Compound  Symmetry  System  measured  Functional  Remark  Result
tetragonal intermetallic Ta₂CuAl  P4/mmm  -  -  EAM (force field)  doubtful: it relaxed to a cell whose proportions differ from the given one's by over 8%; without LO-TO splitting  highest optical phonon frequency at Γ 249 cm^-1
YGa2  P6/mmm  +3.6% biaxial strain in the (0001) plane, other dimensions held  -  PBE  -  electronic DOS in a window of about ±0.2 eV centered on the Fermi energy 0.513 states/eV per atom; average Fermi velocity 5.619 10⁵ m/s
InTiO3  R-3  no spin  -  r²SCAN+U  -  ΔHf -2.4 eV per atom
hexagonal CsZnP (cesium zinc phosphide)  P6₃/mmc  -  -  PBE  -  density ρ 4.37 g cm⁻³; cohesive energy Ec 2.18 eV per atom
trigonal LiYbAlF₆ (lithium ytterbium aluminum fluoride)  P-31c  -  -  r2SCAN  -  shear modulus μ 37.2 GPa; Young's modulus 96 GPa
BaHgS2  R-3m  -  -  HSE06  -  theoretical Eg^dir 3.98 eV
orthorhombic NaAuTe (sodium gold telluride)  Pnma  -  -  r²SCAN+rVV10  -  density ρ 7.02 g cm⁻³; decomposition energy ΔEd (compound minus competing phases) 26 meV atom⁻¹; cohesive energy Ec 3.04 eV per atom
KAgBa3Te3  P4/mmm  -  -  r²SCAN+rVV10  -  density ρ 4.60 g cm⁻³; decomposition energy ΔEd (compound minus competing phases) 106 meV atom⁻¹; cohesive energy Ec 3.77 eV per atom
trigonal B1 Cl1 Ti1  P-3m1  -  -  r²SCAN+rVV10  -  flat-surface solar absorptance 56 %; plasmonic quality factor −ε1/ε2 at 633 nm 0.00; optical reflectance for 633 nm light 32 %; polarization-dependent reflectance difference (633 nm) 10 points
triclinic O4 Si1 Sr1 Zn1  P1  -  -  PBE  -  density ρ 4.13 g cm⁻³; decomposition energy ΔEd (compound minus competing phases) 33 meV atom⁻¹; cohesive energy Ec 5.36 eV per atom
rhombohedral Cs₃YF₆ (cesium yttrium fluoride)  R-3  -  -  HSE06  -  theoretical energy band gap 8.2 eV
Na2S2O8  P-1  -  -  r2SCAN  -  theoretical energy band gap 4.6 eV
rhombohedral Ra₂ScNbO₆ (radium scandium niobium oxide)  R-3m  -  -  r2SCAN  -  density ρ 7.41 g cm⁻³; decomposition energy ΔEd (compound minus competing phases) 62 meV atom⁻¹; cohesive energy Ec 6.31 eV per atom
rock-salt BaTe  Fm-3m  -  -  HSE06@PBE  -  theoretical energy band gap 2.2 eV
wurtzite MgTe  P6₃mc  -  -  PBEsol  -  VRH shear modulus G 11.17 GPa; Young's modulus E in the Hill approximation 30.38 GPa; elastic modulus C11 52.28 GPa; elastic modulus C12 30.54 GPa; elastic modulus C13 26.20 GPa
rhombohedral Bi1 Sb1 Se1 Te2  R3m  2D sheet, 1-layer  -  PBEsol+D3  -  energy of cleavage 0.5 J m⁻²
tetragonal P1 S1 Y2  P4/mmm  -  -  PBEsol  -  bulk modulus B 98 GPa
Ti2AlC MAX phase  P63/mmc  +0.75% biaxial strain in the (0001) plane  unstrained Ti2AlC (P63/mmc): a = 3.06, c = 13.647 Å (powder XRD), density = 4.11 g/cm³ (theoretical density from lattice parameters)  PBEsol  -  a-axis lattice constant 3.061 angstrom; cell parameter along the c axis 13.59 angstrom; density ρ 4.058 g cm⁻³; mean NN distance 2.292 angstrom; min. Al–1NN distance 2.876 angstrom; maximum first-shell Al–neighbour separation r_max 3.061 angstrom
trigonal ordered Mg₀.₅Cd₀.₅S  P3m1  -  -  r2SCAN  -  total magnetic moment per atom 0.0 μB per atom
tetragonal intermetallic IrZn₂  P4/mmm  -  -  r2SCAN  -  volume 17 A^3/atom
Ta7Ga  Im-3m  -  -  r2SCAN  -  density ρ 15.76 g cm⁻³; decomposition energy ΔEd (compound minus competing phases) 69 meV atom⁻¹; cohesive energy Ec 7.37 eV per atom; DOS at EF 0.94 per eV per atom
tetragonal BaZrWN₄ (barium zirconium tungsten nitride)  I-4  -  -  r2SCAN  -  volume 20 A^3/atom
tetragonal Ba₂HfTiN₄ (barium hafnium titanium nitride)  P4mm  -  -  a calculation of effective masses (r²SCAN on HSE06's structure, without spin-orbit coupling)  -  effective hole mass mh* along the direction of largest mass 10.99 mₑ; energy separation between the highest and second-highest valence bands at the VBM k-point 0.00 eV; smallest vertical gap to the next band up among states near the conduction band edge 0.48 eV; minimum splitting between the top two valence bands near the VBM 0.00 eV
calcite-type MgCO₃  -  +1.6% biaxial strain parallel to (10-10), zero out-of-plane strain  -  PBEsol  -  mean NN distance 1.458 angstrom; min. C–1NN distance 1.295 angstrom; maximum first-shell C–neighbour separation r_max 1.296 angstrom